Simulation summary

With PBEsol, we obtain for tetragonal GaKSe2 in I4/mcm (lattice parameters set to KGaPo2 values) a computed E_gap of 1.4 eV.
Calculations on positive charge carriers (holes) in rhombohedral ordered Ba0.5Sr0.5SeO4 in R-3 with r2SCAN+SOC (remark: The holes are so heavy that they may hop rather than move in bands, which the calculation assumes) yield a thermoelectric power (TEP) at 600 K with doping of 1e+18 per cubic centimetre of 842 μV K⁻¹, a thermoelectric power (TEP) at 600 K with doping of 1e+19 per cubic centimetre of 643 μV K⁻¹, a thermoelectric power (TEP) at 600 K with doping of 1e+20 per cubic centimetre of 445 μV K⁻¹ and a thermoelectric power (TEP) at 600 K with doping of 1e+21 per cubic centimetre of 251 μV K⁻¹.
Calculations on tetragonal Sn4Cu9Ba in I4/mcm with r2SCAN yield a modulus of rigidity (G) of 56.0 GPa, a Young modulus of 141 GPa, a Poisson coefficient of 0.26, a volumetric mass density of 8.36 g/cm^3, a bulk modulus −V(∂P/∂V) of 99.5 GPa and a universal elastic anisotropy (A_U) of 0.07.
Calculations on MgSb2O6 in P42/mnm (at 600 K) with r2SCAN yield a lattice thermal conductivity of 12 W m⁻¹ K⁻¹, a κ_L (isotopically pure) of 13 W m⁻¹ K⁻¹, a phonon thermal conductivity κ_ph in grains of size 100 nm of 7.9 W m⁻¹ K⁻¹, a lattice thermal diffusivity α_L of 3.7 mm²/s, an isochoric heat capacity Cv of 3.35 MJ/(m³ K) and a heat-capacity-weighted mean anharmonic linewidth relative to frequency (%) of 1.7.
With an estimate of Ce³⁺'s light (r2SCAN+U ΔSCF and a learned potential's force constants), we obtain for cubic Sr3PI3 in I4_132 an estimated ΔE_Stokes(Ce³⁺) of 0.14 eV and an estimated FWHM of each of the two Ce³⁺ emission bands at room temperature of 142 meV.
With r2SCAN, we obtain for Sr3Ga2Sn2 in Immm a N_4d(E_F) of Sr in states/(eV·Sr atom) of 0.33, a N_4s(E_F) of Ga in states/(eV·Ga atom) of 0.045, a N_4p(E_F) of Ga in states/(eV·Ga atom) of 0.20, a N_5s(E_F) of Sn in states/(eV·Sn atom) of 0.003 and a N_5p(E_F) of Sn in states/(eV·Sn atom) of 0.15.
Calculations on trigonal VSnKCl6 in P312 with r2SCAN+U+rVV10 yield an electron occupation of the 3p subshell per potassium atom of 6.0, a normalized first moment of the occupied K 3p projected density of states about the VBM of -12.86 eV, an electron occupation of the 5s subshell per tin atom of 1.9, a normalized first moment of the occupied Sn 5s projected density of states about the VBM of -4.87 eV, an electron occupation of the 5p subshell per tin atom of 1.3 and an electron occupation of the 3d subshell per vanadium atom of 3.4.
With r2SCAN, we obtain for tetragonal CuPdLaP2 in I-4m2 a volumetric mass density of 7.20 g/cm^3.
Calculations on cubic AuCs in Fm-3m with rSCAN yield a computed E_gap of 2.5 eV. Experiment gives AuCs (CsCl type, Pm-3m) an optical gap of 2.6 eV (298 K).
With r2SCAN+rVV10, we obtain for tetragonal Hf3Mg5 in P4/mmm a compression modulus of 55 GPa.
Calculations on monoclinic C10H22N4O10 in C2 with r2SCAN+rVV10 yield an electron density-of-states effective mass of 7.9 m0, a N_c at room temperature of 5.6e+20 per cm³, an energy difference between the first and second conduction bands of 1.13 eV, an effective mass of holes of 14 m0, a density-of-states mass m_d* for holes of 12 m0 and a valence band effective density of states N_v at room temperature of 1.1e+21 per cm³.
With r2SCAN, we obtain for tetragonal Rh3MgSc2 in P4/mmm a T_c assuming an effective Coulomb repulsion μ* of 0.10 of 0.00 K and a T_c assuming an effective Coulomb repulsion μ* of 0.16 of 0.00 K.
Calculations on rhombohedral PuFrF6 in R-3 with r2SCAN yield a ΔE_hull of 0.0 meV/atom, a volumetric mass density of 6.01 g/cm^3 and a formation energy with SOC of -3.448 eV atom⁻¹.
Calculations on positive charge carriers (holes) in monoclinic ordered Sr0.5Ca0.5O2 in C2/m with HSE06+SOC yield a thermoelectric power (TEP) at room temperature with doping of 1e+18 per cubic centimetre of 712 μV K⁻¹, a thermoelectric power (TEP) at room temperature with doping of 1e+19 per cubic centimetre of 514 μV K⁻¹, a thermoelectric power (TEP) at room temperature with doping of 1e+20 per cubic centimetre of 318 μV K⁻¹ and a thermoelectric power (TEP) at room temperature with doping of 1e+21 per cubic centimetre of 139 μV K⁻¹.
With r2SCAN+rVV10, we obtain for TaC(100) on top of SrO2(001) (remark: this method failed a lab check: work of separation) a work per unit area to separate the interface into two free surfaces of 1.40 J m-2.
With r2SCAN, we obtain for the (10-11) surface of BaCu2SnS4 in P3121 (ending in half a plane of Ba over S, from the bulk band edges) a surface electron affinity of 3.0 eV. When BaCu2SnS4 (P3121) is measured, the surface electron affinity is 3.28 eV (film, UPS and inverse photoemission).